{"compound": "ZnGaON", "space_group": "Pmc21", "method": "DFT (r2SCAN)", "isochoric heat capacity (50 K) [J/(mol K)]": 11.6, "isochoric heat capacity (100 K) [J/(mol K)]": 32.0, "isochoric heat capacity (200 K) [J/(mol K)]": 59.6, "isochoric heat capacity (298 K) [J/(mol K)]": 75.2, "isochoric heat capacity (600 K) [J/(mol K)]": 92.0, "isochoric heat capacity (1000 K) [J/(mol K)]": 96.8}
{"compound": "MgPd2Sb", "space_group": "Fm-3m", "method": "PET-OMAD-S (machine-learned potential)", "lowest optical phonon at the zone centre (negative if imaginary) [cm⁻¹]": 77.29, "mean linear thermal expansion coefficient at 300 K [10⁻⁶/K]": 20.31, "mean Grüneisen parameter at 300 K": 2.951, "heat capacity at constant pressure at 300 K [J/(mol K)]": 101.08, "entropy at 298.15 K [J/(mol K)]": 168.64}
{"compound": "Hf2MoCo6Al3", "space_group": "P4/mmm", "system": "+3.6% biaxial strain in the (001) plane, other dimensions held", "method": "PBEsol+DMFT", "electronic heat capacity coefficient γ [mJ/(mol K²)]": 66.05}
{"compound": "GaIn2AlN4", "space_group": "I-4", "method": "DFT-PBEsol", "lowest optical phonon at the zone centre (negative if imaginary) [cm⁻¹]": 142.0, "mean linear thermal expansion coefficient at 300 K [10⁻⁶/K]": 3.706, "mean Grüneisen parameter at 300 K": 0.782, "heat capacity at constant pressure at 300 K [J/(mol K)]": 145.44, "entropy at 298.15 K [J/(mol K)]": 142.72}
{"compound": "NiRh4Ir7", "space_group": "P-1", "method": "DFT (r2SCAN)", "energy above hull [meV/atom]": 51, "cohesive energy [eV/atom]": 6.33, "states at Fermi level [per eV per atom]": 1.15, "unenhanced Sommerfeld coefficient [mJ/(mol K²)]": 32.4, "density [g/cm³]": 18.18, "formation energy with spin-orbit coupling [eV/atom]": 0.011}
{"compound": "Be", "space_group": "P63/mmc", "method": "DFT-PBEsol", "mean linear thermal expansion coefficient at 300 K [10⁻⁶/K]": 9.947, "mean Grüneisen parameter at 300 K": 1.130, "heat capacity at constant pressure at 300 K [J/(mol K)]": 15.69, "entropy at 298.15 K [J/(mol K)]": 8.759, "experimental value": "linear thermal expansion coefficient = 11.6 10⁻⁶/K (α, hexagonal), Grüneisen parameter = 1.2 (295 K, experimental ambient value of the thermodynamic parameter), heat capacity = 16.5 J/(mol K) (298 K), standard entropy = 9.5 J/(mol K) (298.15 K, evaluated compilation)"}
{"compound": "Sc4BiAsSe2", "space_group": "P2/m", "method": "DFT (r2SCAN)", "energy above hull [meV/atom]": 60, "cohesive energy [eV/atom]": 4.79, "states at Fermi level [per eV per atom]": 0.48, "unenhanced Sommerfeld coefficient [mJ/(mol K²)]": 8.96, "density [g/cm³]": 5.84, "formation energy with spin-orbit coupling [eV/atom]": -1.490}
{"compound": "Hf2VS4Te2", "space_group": "C2/m", "system": "2D form, 2L", "method": "PBEsol+DMFT", "electronic heat capacity coefficient γ [mJ/(mol K²)]": 52.713}
{"compound": "KBeMnTe3", "space_group": "Cmcm", "method": "r²SCAN+rVV10", "energy above hull [meV/atom]": 61, "cohesive energy [eV/atom]": 3.29, "states at Fermi level [per eV per atom]": 0.44, "unenhanced Sommerfeld coefficient [mJ/(mol K²)]": 6.24, "density [g/cm³]": 4.81, "formation energy with spin-orbit coupling [eV/atom]": -0.651}
{"compound": "Y3Ir2PdIn2Sn", "space_group": "Amm2", "method": "DFT (r2SCAN)", "energy above hull [meV/atom]": 8, "cohesive energy [eV/atom]": 5.18, "states at Fermi level [per eV per atom]": 0.70, "unenhanced Sommerfeld coefficient [mJ/(mol K²)]": 14.85, "density [g/cm³]": 9.59, "formation energy with spin-orbit coupling [eV/atom]": -0.862}
{"compound": "Ca4CuAu3", "space_group": "Pmm2", "method": "DFT (r2SCAN)", "energy above hull [meV/atom]": 22, "cohesive energy [eV/atom]": 3.48, "states at Fermi level [per eV per atom]": 0.59, "unenhanced Sommerfeld coefficient [mJ/(mol K²)]": 11.12, "density [g/cm³]": 6.79, "formation energy with spin-orbit coupling [eV/atom]": -0.675}
{"compound": "La3CuGeS7", "space_group": "P63", "method": "DFT (r2SCAN)", "vibrational entropy (50 K) [J/(mol K)]": 38, "vibrational entropy (100 K) [J/(mol K)]": 122, "vibrational entropy (200 K) [J/(mol K)]": 270, "vibrational entropy (298 K) [J/(mol K)]": 376, "vibrational entropy (600 K) [J/(mol K)]": 575, "vibrational entropy (1000 K) [J/(mol K)]": 726}
{"compound": "Ti2Al", "space_group": "Cmcm", "method": "DFT (r2SCAN)", "energy above hull [meV/atom]": 18, "cohesive energy [eV/atom]": 4.65, "states at Fermi level [per eV per atom]": 0.59, "unenhanced Sommerfeld coefficient [mJ/(mol K²)]": 4.20, "density [g/cm³]": 4.08}
{"compound": "ZrPt5P", "space_group": "P4/mmm", "method": "DFT (r2SCAN)", "energy above hull [meV/atom]": 2, "cohesive energy [eV/atom]": 6.20, "states at Fermi level [per eV per atom]": 0.35, "unenhanced Sommerfeld coefficient [mJ/(mol K²)]": 5.67, "density [g/cm³]": 16.37, "formation energy with spin-orbit coupling [eV/atom]": -0.804}
{"compound": "Mg4Ga2Al", "space_group": "P-1", "method": "DFT (r2SCAN)", "energy above hull [meV/atom]": 82, "cohesive energy [eV/atom]": 2.35, "states at Fermi level [per eV per atom]": 0.35, "unenhanced Sommerfeld coefficient [mJ/(mol K²)]": 5.81, "density [g/cm³]": 3.15}
{"compound": "Co2Pt2NiAl", "space_group": "C2/m", "system": "-1.5% uniaxial strain along [001]", "method": "PBEsol+DMFT", "electronic heat capacity coefficient γ [mJ/(mol K²)]": 59.478}
{"compound": "Ca2Ta2O7", "space_group": "C2/m", "method": "DFT (r2SCAN)", "vibrational entropy (50 K) [J/(mol K)]": 21, "vibrational entropy (100 K) [J/(mol K)]": 66, "vibrational entropy (200 K) [J/(mol K)]": 158, "vibrational entropy (298 K) [J/(mol K)]": 235, "vibrational entropy (600 K) [J/(mol K)]": 399, "vibrational entropy (1000 K) [J/(mol K)]": 532}
{"compound": "La2Al2Pb3", "space_group": "C2/m", "method": "r²SCAN, quasi-harmonic to first order, at constant pressure, with the electrons' part, if any", "heat capacity at constant pressure at 300 K by r2SCAN [J/(mol K)]": 175.7}
{"compound": "CsHoCoSe3", "space_group": "Cmcm", "method": "r²SCAN+rVV10", "vibrational entropy (50 K) [J/(mol K)]": 42.6, "vibrational entropy (100 K) [J/(mol K)]": 105.0, "vibrational entropy (200 K) [J/(mol K)]": 193.2, "vibrational entropy (298 K) [J/(mol K)]": 249.6, "vibrational entropy (600 K) [J/(mol K)]": 352.2, "vibrational entropy (1000 K) [J/(mol K)]": 428.4}
{"compound": "SrMnSbF", "space_group": "P4/nmm", "method": "DFT (r2SCAN)", "vibrational entropy (50 K) [J/(mol K)]": 16.8, "vibrational entropy (100 K) [J/(mol K)]": 50.8, "vibrational entropy (200 K) [J/(mol K)]": 105.6, "vibrational entropy (298 K) [J/(mol K)]": 142.4, "vibrational entropy (600 K) [J/(mol K)]": 210.0, "vibrational entropy (1000 K) [J/(mol K)]": 260.8}
{"compound": "Sr2PdGa3Sn4", "space_group": "P-4m2", "method": "DFT (r2SCAN)", "energy above hull [meV/atom]": 104, "cohesive energy [eV/atom]": 3.35, "states at Fermi level [per eV per atom]": 0.40, "unenhanced Sommerfeld coefficient [mJ/(mol K²)]": 9.4, "density [g/cm³]": 6.32, "formation energy with spin-orbit coupling [eV/atom]": -0.419}
{"compound": "Ni3Zn22", "space_group": "C2/m", "method": "DFT (r2SCAN)", "energy above hull [meV/atom]": 0.0, "cohesive energy [eV/atom]": 1.99, "states at Fermi level [per eV per atom]": 0.16, "unenhanced Sommerfeld coefficient [mJ/(mol K²)]": 9.5, "density [g/cm³]": 7.89}
{"compound": "Ni2Pt7", "space_group": "P-31m", "method": "DFT (r2SCAN)", "energy above hull [meV/atom]": 0.0, "cohesive energy [eV/atom]": 5.55, "states at Fermi level [per eV per atom]": 0.65, "unenhanced Sommerfeld coefficient [mJ/(mol K²)]": 13.86, "density [g/cm³]": 18.79, "formation energy with spin-orbit coupling [eV/atom]": -0.079}
{"compound": "ordered AgBSe1.5S0.5", "space_group": "C2", "method": "DFT (r2SCAN)", "vibrational entropy (50 K) [J/(mol K)]": 20.0, "vibrational entropy (100 K) [J/(mol K)]": 48.0, "vibrational entropy (200 K) [J/(mol K)]": 92.0, "vibrational entropy (298 K) [J/(mol K)]": 124.0, "vibrational entropy (600 K) [J/(mol K)]": 187.6, "vibrational entropy (1000 K) [J/(mol K)]": 237.2}
{"compound": "MnPd3Pt4", "space_group": "C2/m", "method": "DFT (r2SCAN)", "energy above hull [meV/atom]": 26, "cohesive energy [eV/atom]": 5.03, "states at Fermi level [per eV per atom]": 1.36, "unenhanced Sommerfeld coefficient [mJ/(mol K²)]": 25.76, "density [g/cm³]": 15.97, "formation energy with spin-orbit coupling [eV/atom]": -0.242}
{"compound": "Co4PdPt3", "space_group": "Cm", "method": "PBEsol+DMFT", "electronic heat capacity coefficient γ [mJ/(mol K²)]": 148.96}
{"compound": "Sc2IrSi", "space_group": "P21/m", "method": "DFT (r2SCAN)", "energy above hull [meV/atom]": 102, "cohesive energy [eV/atom]": 5.89, "states at Fermi level [per eV per atom]": 0.45, "unenhanced Sommerfeld coefficient [mJ/(mol K²)]": 4.24, "density [g/cm³]": 7.20, "formation energy with spin-orbit coupling [eV/atom]": -0.923}
{"compound": "CaLa3Ir", "space_group": "C2", "method": "DFT (r2SCAN)", "energy above hull [meV/atom]": 29, "cohesive energy [eV/atom]": 4.60, "states at Fermi level [per eV per atom]": 0.96, "unenhanced Sommerfeld coefficient [mJ/(mol K²)]": 11.35, "density [g/cm³]": 6.17, "formation energy with spin-orbit coupling [eV/atom]": -0.389}
{"compound": "BeCdSi2As4", "space_group": "I-4", "method": "DFT (r2SCAN)", "isochoric heat capacity (50 K) [J/(mol K)]": 44.8, "isochoric heat capacity (100 K) [J/(mol K)]": 95.2, "isochoric heat capacity (200 K) [J/(mol K)]": 151.2, "isochoric heat capacity (298 K) [J/(mol K)]": 174.4, "isochoric heat capacity (600 K) [J/(mol K)]": 192.8, "isochoric heat capacity (1000 K) [J/(mol K)]": 196.8}
{"compound": "Co2Ag2Cu3", "space_group": "R3m", "system": "at a pressure of 9 GPa", "method": "PBEsol+DMFT", "electronic heat capacity coefficient γ [mJ/(mol K²)]": 72.52}
{"compound": "Ta4Pd2N", "space_group": "Fd-3m", "method": "DFT (r2SCAN)", "energy above hull [meV/atom]": 40, "cohesive energy [eV/atom]": 7.02, "states at Fermi level [per eV per atom]": 0.53, "unenhanced Sommerfeld coefficient [mJ/(mol K²)]": 8.68, "density [g/cm³]": 15.01, "formation energy with spin-orbit coupling [eV/atom]": -0.620}
{"compound": "Ca2Ni4GeSi", "space_group": "P-3m1", "method": "DFT (r2SCAN)", "energy above hull [meV/atom]": 14, "cohesive energy [eV/atom]": 4.41, "states at Fermi level [per eV per atom]": 0.54, "unenhanced Sommerfeld coefficient [mJ/(mol K²)]": 10.16, "density [g/cm³]": 5.05}